DFT results

Q: What does DFT-PBEsol give for TiW2 (No. 139)?
A: The density is 14.74 g/cm³, the mean distance to the nearest neighbour is 2.698 Å, the lattice constant a is 3.140 Å, the lattice constant c is 9.497 Å and the mean distance from the Ti site to its 8 nearest neighbours is 2.756 Å.

Task: estimate the HSEsol result for Cs3Sn3SiCl13 (No. 146).
Answer: computed least direct gap 4.53 eV, computed band gap with spin-orbit coupling 4.40 eV, density 2.71 g/cm³ and energy above competing phases 39 meV/atom

Task: estimate the DFT-r2SCAN result for Dy2OSe2 (No. 62).
Answer: volume 21.8 Å³/atom

Q: What does MACE-MPA-0 (machine-learned potential) give for A15 Nb3Sn (Pm-3n)?
A: The volume is 19.0 Å³/atom.
Experiment gives it a volume of 18.64 Å³/atom (diffraction).

Task: estimate the DFT-r2SCAN result for Mn2SiO4 (dimanganese silicate) (No. 82).
Answer: largest atomic moment 3.97 μB, magnetisation 0.00 T and lead of parallel spins over the best other order -144.6 meV per magnetic atom
In experiments on Mn2SiO4 (orthorhombic, Pnma), the ordered moment is 5 μB (for Mn, 4.2 K).

Task: estimate the r²SCAN+D4 result for Li5NCl2 (No. 166).
Answer: formation energy -1.30 eV/atom

Task: estimate the DFT-PBEsol result for Rb2KFeF6 (No. 14).
Answer: largest atomic moment 3.90 μB, magnetisation 0.00 T and lead of parallel spins over the best other order -1 meV per magnetic atom

Task: estimate the DFT-HSE06 result for Bi2O2(CN2) (No. 64).
Answer: computed least direct gap 2.68 eV

Q: What does DFT-PBE give for EuIr3Si2 (Imma)?
A: The density is 13.09 g/cm³, the energy above competing phases is -33 meV/atom, the cohesive energy is 6.36 eV/atom and the states at Fermi level is 0.96 per eV per atom.

Q: What does DFT-PBE give for MgCrN2 (No. 122)?
A: The density is 3.67 g/cm³, the energy above competing phases is 41 meV/atom, the cohesive energy is 4.64 eV/atom and the states at Fermi level is 0.34 per eV per atom.

Task: estimate the r²SCAN linear response, Monte Carlo result for TiMnCo2H (No. 71) (transition: Curie).
Answer: Curie temperature by linear response 1177 K

Q: What does r²SCAN+U+rVV10 give for W2O5Cl2 (No. 35) (gap: own, wavelength: 589, thickness: 500)?
A: The birefringence at 589 nm is 1.636.

Q: What does DFT-PBE give for antifluorite dilithium selenide?
A: The mean electron effective mass is 0.38 m_e.

Q: What does DFT-PBE give for a neutral V_Ba center in Ba2MnMoO6 (No. 139) (cell size N_atoms = 30) (remark: doubtful)?
A: The largest spin moment on one atom is 4.127 μB.

Task: estimate the PBE0 result for LaZr2F11 (No. 72).
Answer: net magnetic moment 0.00 μB/atom

Q: What does DFT-r2SCAN give for Na5NpO6 (No. 12)?
A: The density is 4.83 g/cm³, the energy above competing phases is -40 meV/atom and the cohesive energy is 4.50 eV/atom.